Compound  Space group  System  Functional  Remark  Result  lab value
monoclinic rubidium cerium tin sulfide Rb3Ce2SnS6  C2/m  -  r2SCAN+rVV10  -  mean Bader basin volume (Rb) 27.9 Å³; mean Bader basin volume (Ce) 19.6 Å³; mean Bader basin volume (Sn) 23.4 Å³; mean Bader basin volume (S) 33.1 Å³  -
triclinic bismuth niobium oxide Bi7Nb3O18  P1  Sn at the Bi position (Sn_Bi), site 1a at 0.91 0.71 0.41  r2SCAN with HSE06 band edges  -  zero phonon line (electron capture at charge 0) 1.87 eV; relaxation energy (electron capture at charge 0) 1.04 eV; mean phonon energy (electron capture at charge 0) 52 meV; classical barrier to nonradiative capture (electron capture at charge 0) 0.17 eV; emission peak if radiative (electron capture at charge 0) 0.83 eV; emission width at 300 K (electron capture at charge 0) 0.63 eV  -
hexagonal sodium iron sulfide Na6FeS4  P63mc  -  r2SCAN meta-GGA  -  formation energy -1.15 eV/atom  -
BaCl2·H2O  Pnma  O vacancy  DD-RSH-CAM  further charges may be stable  transition level above valence band (+2/0) 3.22 eV; transition level below conduction band (+2/0) 5.41 eV  -
RbTl2TiCl6  P-1  -  HSE06 hybrid DFT  -  sizes of the largest moments within atomic spheres (Ti) 0.82 μB  -
KB2SbO6  R-3  -  SevenNet-l3i5 (machine-learned potential)  -  lowest optical phonon at the zone centre (negative if imaginary) 111.1 cm⁻¹  -
double perovskite Sr2FeWO6  -  -  r2SCAN+U shifted to the HSE06 gap  -  computed onset above band gap 0.15 eV; onset of direct absorption at 10 per μm 2.65 eV; direct absorption at 589 nm 0.61 per μm; efficiency of an ideal solar cell 0.5 μm thick by direct absorption 16.7 %  -
tetragonal zinc indium selenide Zn5In2Se8  I-4m2  on the lattice of Zn5In2S8  HSE06 hybrid DFT  -  computed band gap 2.32 eV  -
rhombohedral BaZr(BO3)2  R-3c  -  r2SCAN meta-GGA  -  volume 13.2 Å³/atom  BaZr(BO3)2 (R3c): volume = 13.07 Å³/atom (diffraction)
LuZrZn6  P-6m2  -  r2SCAN meta-GGA  -  density of states within about 0.2 eV of the Fermi level 0.381 states/eV per atom  -
CsGaSb2  C2/c  -  r2SCAN+rVV10  -  band centre from the valence band top (filled shells, Sb 5s) -9.11 eV; electrons per atom (filled shells, Sb 5p) 3.5; band centre from the valence band top (filled shells, Sb 5p) -2.48 eV  -
orthorhombic yttrium gold germanide Y4Au3Ge  Pmm2  -  r2SCAN meta-GGA  -  nearest neighbours (Au–Ge) 2.88 Å; nearest neighbours (Au–Au) 2.96 Å; nearest neighbours (Y–Au) 3.00 Å; nearest neighbours (Y–Ge) 3.00 Å  -
monoclinic C8H9NO2  P21/c  -  r2SCAN+rVV10  -  electrons per atom (filled shells, N 2p) 3.2; band centre from the valence band top (filled shells, N 2p) -4.91 eV  -
monoclinic BaSrHfZrO6  P21  p-type conduction  r2SCAN + SOC  -  highest power factor over relaxation time (300 K) 31 ×10¹⁰ W/(m K² s); highest power factor over relaxation time (600 K) 54 ×10¹⁰ W/(m K² s); highest power factor over relaxation time (900 K) 64 ×10¹⁰ W/(m K² s)  -
orthorhombic Ba-Ni-Au compound Ba2NiAu  Amm2  -  r2SCAN meta-GGA  -  reflectance (450 nm) 57 %; reflectance (550 nm) 54 %; reflectance (633 nm) 50 %; reflectance (650 nm) 50 %  -
monoclinic magnesium vanadium chloride MgVCl4  P2/m  -  r2SCAN+U+rVV10  -  energy above hull 0.0 meV/atom; density 2.75 g/cm³  -
Co2UN2  P4mm  -  r2SCAN meta-GGA  the magnetic order is undecided  largest atomic moment 2.05 μB; magnetisation 0.60 T; size of the spin polarisation at Fermi level 72 %  -
tetragonal ordered Ba0.5Ca0.5Mg  P4/mmm  -  r2SCAN meta-GGA  -  resistivity times mean free path along worst axis 20.7 ×10⁻¹⁶ Ω m²  -
triclinic C16H12CdN10S2  P-1  -  r2SCAN+rVV10  -  nearest neighbours (C–H) 1.08 Å; nearest neighbours (C–N) 1.17 Å; nearest neighbours (C–S) 1.63 Å; nearest neighbours (Cd–N) 2.26 Å  -
trigonal cesium tungsten chloride CsW3Cl9  P-3  -  r2SCAN+U+rVV10  -  shear modulus 11.1 GPa; Young's modulus 27.4 GPa; Poisson ratio 0.24; density 5.13 g/cm³; hydrostatic bulk modulus 17.3 GPa; universal anisotropy index 0.63  -
chalcopyrite MgSnSb2  -  Fe at the Sn position (Fe_Sn), in the growth that favours it most  r2SCAN+rVV10 with HSE06 band edges  -  formation energy with Fermi level in mid gap 1.50 eV  -
orthorhombic hafnium molybdenum zirconium silicide HfMoZr2Si4  Pmmm  -  GGA-PBEsol  -  formation energy -0.46 eV/atom  -
trigonal Ti2PtS3Se3  P3m1  on the lattice of Sn2PtS3Se3  optB88-vdW  doubtful: the gap is so narrow that the bands may be crossed or inverted  computed band gap 0.05 eV  -
zircon GdVO4(110) covered by tetragonal Sn(110)  -  -  r2SCAN+rVV10  -  shortest distance across 2.22 Å; interface dipole -0.15 eV  -